Computed values

When La2MgGeO6 (R-3) is calculated with r2SCAN, the high-frequency dielectric constant is 4.38, the ionic dielectric constant ε_ion is 21.4, the refraction index is 2.09, the Δn is 0.040, the sub-bandgap reflectance is 0.125 and the electronic polarizability is 14.8 Å³ per formula unit. When orthorhombic CdMgTe2 (Pmc21) is calculated with r2SCAN and r2SCAN+rVV10, the high-frequency dielectric constant is 5.97, the ionic dielectric constant ε_ion is 2.58, the refraction index is 2.44, the Δn is 0.025, the sub-bandgap reflectance is 0.176 and the electronic polarizability is 20.3 Å³ per formula unit. When rhombohedral Cl2Li5N (R-3m) is calculated with HSE06, the high-frequency dielectric constant is 3.31, the refraction index is 1.82, the Δn is 0.019, the sub-bandgap reflectance is 0.084 and the electronic polarizability is 11.2 Å³ per formula unit. We ran HSE06 on rhombohedral AsInSeZn (R3m) and found that its high-frequency dielectric constant is 8.32, its refraction index is 2.88, its Δn is 0.077, its sub-bandgap reflectance is 0.235 and its electronic polarizability is 17.3 Å³ per formula unit. When ferruccite (NaBF4) (Cmcm) is calculated with r2SCAN, the high-frequency dielectric constant is 1.75, the ionic dielectric constant ε_ion is 2.34, the refraction index is 1.32, the Δn is 0.007, the sub-bandgap reflectance is 0.019 and the electronic polarizability is 3.34 Å³ per formula unit. Experiment gives NaBF4 (Cmcm) a refractive index of 1.3068 (at 589 nm, greatest principal value, optical mineralogy). We ran r2SCAN on trigonal As2CuYZn (P3m1) and found that its high-frequency dielectric constant is 16.9, its ionic dielectric constant ε_ion is 10.0, its refraction index is 4.12, its Δn is 0.129, its sub-bandgap reflectance is 0.371 and its electronic polarizability is 19.6 Å³ per formula unit. We ran r2SCAN and HSE06 on monoclinic BaF5Pd (C2/c) and found that its high-frequency dielectric constant is 3.36, its ionic dielectric constant ε_ion is 5.31, its refraction index is 1.83, its Δn is 0.535, its sub-bandgap reflectance is 0.087 and its electronic polarizability is 10.8 Å³ per formula unit. When Ba2(H2PO3)2(C2O4) (C2/c) is calculated with r2SCAN and r2SCAN+rVV10, the high-frequency dielectric constant is 2.71, the ionic dielectric constant ε_ion is 3.52, the refraction index is 1.65, the Δn is 0.101, the sub-bandgap reflectance is 0.060 and the electronic polarizability is 21.2 Å³ per formula unit. When monoclinic Ba2BiO6Ta is calculated with r2SCAN, the high-frequency dielectric constant is 5.14, the lowest optical phonon frequency at Γ is 56 cm^-1 and the frequency of the highest optical mode at the Γ point (LO–TO splitting included) is 774 cm^-1. When MgB2C2 (Cmce) is calculated with r2SCAN, the high-frequency dielectric constant is 8.38, the ionic dielectric constant ε_ion is 4.39, the refraction index is 2.90, the Δn is 0.740, the sub-bandgap reflectance is 0.237 and the electronic polarizability is 8.07 Å³ per formula unit. When tetragonal AgSe2Tb (I41md) is calculated with HSE06, the high-frequency dielectric constant is 7.48, the refraction index is 2.73, the Δn is 0.137, the sub-bandgap reflectance is 0.216 and the electronic polarizability is 16.2 Å³ per formula unit. We ran HSE06 on monoclinic ErLiO12P4 (C2/c) and found that its high-frequency dielectric constant is 2.55, its refraction index is 1.60, its Δn is 0.021, its sub-bandgap reflectance is 0.053 and its electronic polarizability is 17.7 Å³ per formula unit.